Computed values

According to DFT-HSE06, a Ca_Ba⁰ center (site 1 of 3) in CaBa3 (C2/m) (32 atoms per supercell) has a density of states within about 0.4 eV of the Fermi level of 1.346 states/eV per atom.
According to r2SCAN+SOC, holes in AlBiF6 (R-3) (remark: The holes are so heavy that they may hop rather than move in bands, which the calculation assumes) has a highest power factor over relaxation time (300 K) of 9.5 ×10¹⁰ W/(m K² s), a highest power factor over relaxation time (600 K) of 9.9 ×10¹⁰ W/(m K² s) and a highest power factor over relaxation time (900 K) of 8.2 ×10¹⁰ W/(m K² s).
In experiments on Ti6BaO13 (P-1), the volume is 11.44 Å³/atom (diffraction). At the DFT-r2SCAN level, Ti6BaO13 (P-1) shows a volume of 11.5 Å³/atom.
At the r2SCAN+rVV10 with HSE06 band edges level, P42/mnm CoF2(100) on Fm-3m KH(110) shows a valence offset (film less substrate) of -0.91 eV and a conduction offset (film less substrate) of -0.45 eV.
According to DFT-r2SCAN, Ti4GeN3 (P63/mmc) has a shear modulus of 141 GPa and a Young's modulus of 350 GPa.
At the DFT-r2SCAN level, η-carbide Ni2W4C shows a vibrational free energy (50 K) of 44 meV/atom, a vibrational free energy (100 K) of 41 meV/atom, a vibrational free energy (200 K) of 26 meV/atom, a vibrational free energy (298 K) of 1 meV/atom, a vibrational free energy (600 K) of -116 meV/atom and a vibrational free energy (1000 K) of -329 meV/atom.
At the DFT-HSE06 level, a random alloy of AgInTeSe (I-42d) shows a calculated gap bowing of 0.29 eV.
At the LDA+U level, Pb2ZnO2Br2 (C2/m) (on the lattice of Pb2ZnO2I2) shows a calculated smallest direct gap of 2.449 eV.
At the DFT-r2SCAN level, La2Rh2Al (Immm) shows an electrons per atom (filled shells, Al 3p) of 1.9 and a band centre from the Fermi level (filled shells, Al 3p) of -2.52 eV.
According to DFT-HSE06, Zn2Sn4Pb2SeS7 (P1) (remark: doubtful: it includes the strain energy of another functional's geometry) has an energy of mixing from PbSn2ZnS4 and PbSn2ZnSe4 in the Cm structure of 1.262 meV/atom.
According to DFT-r2SCAN, Sc4Sb3 (C2/m) has a volume of 25.0 Å³/atom.
At the r2SCAN+rVV10 level, C10H10AuN2O2S8 (P21/c) shows an absorption of a small sphere in water (400 to 700 nm) of 7.1 μm²/μm³ and an absorption of a small sphere in water (700 to 1350 nm) of 1.5 μm²/μm³.
At the r2SCAN+U level, VFr3OF5 (I4mm) shows a nearest neighbours (V–O) of 1.65 Å, a nearest neighbours (V–F) of 1.94 Å and a nearest neighbours (Fr–F) of 2.85 Å.
At the r2SCAN+rVV10 level, BaPbMnSe3 (Cmcm) shows a volume of 29.1 Å³/atom.
According to r2SCAN+rVV10, AuSbTe (C2/c) has an elastic constant (C46) of -0.5 GPa.
At the HSE06+SOC level, electrons in HgCdTe2 (P-4m2) shows a Seebeck coefficient at 300 K (doping 1e+18 per cm³) of -126 μV/K and a Seebeck coefficient at 300 K (doping 1e+19 per cm³) of -42 μV/K.
At the r2SCAN+U level, Sr2ZnNi2(PO4)4 (P1) shows a calculated band gap of 0.27 eV.
According to r2SCAN shifted to the HSE06 gap, Na2IO4H (Pmn2_1) has a refractive index at 589 nm (along a) of 1.84, a refractive index at 589 nm (along b) of 1.87 and a refractive index at 589 nm (along c) of 1.72.
At the r2SCAN+SOC level, AlBi3Se6 (Cmc2_1) shows a r2SCAN gap with the coupling of 0.84 eV.
According to DFT-r2SCAN, Cs3ClF6 (Immm) has an electron effective mass of 6.60 m_e.
According to DFT-HSE06, HgLi4Sb2 (R-3m) has a calculated band gap of 0.98 eV.
According to MACE-MPA-0 (machine-learned potential), SnSr2Se3 (P-3m1) has a lowest optical phonon at the zone centre (negative if imaginary) of 32.85 cm⁻¹.
According to r2SCAN+U, PdFeBi2O6 (P2_1/c) has a nearest neighbours (Fe–O) of 1.99 Å, a nearest neighbours (Pd–O) of 2.02 Å and a nearest neighbours (Bi–O) of 2.30 Å.
According to r2SCAN+rVV10, C14H18N2S6 (P-1) has a field gradient Vzz (N) of -5.66 ×10²¹ V/m², a field gradient's asymmetry (N) of 0.16, a quadrupole coupling size (N) of 2.79 MHz and a highest NQR line (N) of 2.21 MHz.
According to r2SCAN+rVV10, a Ca(100) [Fm-3m]/MgO(100) [Fm-3m] stack, lattice match 2 (remark: this method failed a lab check: work of separation) has a work of separation of 0.388 J/m².
At the DFT-HSE06 level, Au2SbS2 (C2/m) shows an electronic permittivity of 8.76, a refractive index of 2.96, a birefringence of 0.171, a reflectance below the gap of 0.245 and an electronic polarisability of 20.8 Å³ per formula unit.
According to r2SCAN with HSE06 band edges, a N_S center in hexagonal Y2O2S has an emission width at 300 K (electron capture at charge 0) of 0.54 eV.
According to an estimate of Ce³⁺'s light (r2SCAN+U ΔSCF and a learned potential's force constants), Al4La2O9 (Pbam) (remark: in a strongly distorted host) has an estimated Stokes shift of Ce³⁺ of 0.31 eV and an estimated width of each of Ce³⁺'s two emission bands at 300 K of 239 meV.
According to DFT-r2SCAN, InCo2Y3 (P4/mmm) has an elastic constant (C11) of 128 GPa, an elastic constant (C12) of 28.6 GPa, an elastic constant (C13) of 48.6 GPa, an elastic constant (C33) of 117 GPa, an elastic constant (C44) of 48.7 GPa and an elastic constant (C66) of 45.7 GPa.
According to r2SCAN+rVV10, YbB6 (Pm-3m) has a formation energy of -0.49 eV/atom.
According to DFT-r2SCAN, the (001) surface of HgGa2O4 (C2/m) has a surface energy of 0.79 J/m2.
At the r2SCAN+rVV10 level, WBi2Te5 (P-1) shows a density of 8.10 g/cm³, an energy above competing phases of 52 meV/atom, a cohesive energy of 3.41 eV/atom and a states at Fermi level of 0.09 per eV per atom.